DFT results

Crystal  Space group  measured  Method  Remark  Volume [Å³/atom]
NaGaO2  I-42d  NaGaO2 (Pna21): volume = 13.12 Å³/atom (diffraction)  HISS  -  12.8
CsRbOsO4  C2  -  TM  -  25.8
Bi2Mo3O12  P21/c  volume = 14.13 Å³/atom (296 K, diffraction)  GGA-PBE  it relaxed far from the starting structure  15.2
MgYScAl  F-43m  -  HISS  -  22.7
Ba5P2OSe  P4/mmm  -  GGA-PBEsol  -  32.5
YCuSnSe3  Ama2  -  GGA-PBEsol  -  22.8
K4H2SeSI2  Pm  -  r2SCAN+D3(BJ)-ATM  -  31.6
TiMo2Cu  F-43m  -  r²SCAN  -  14.8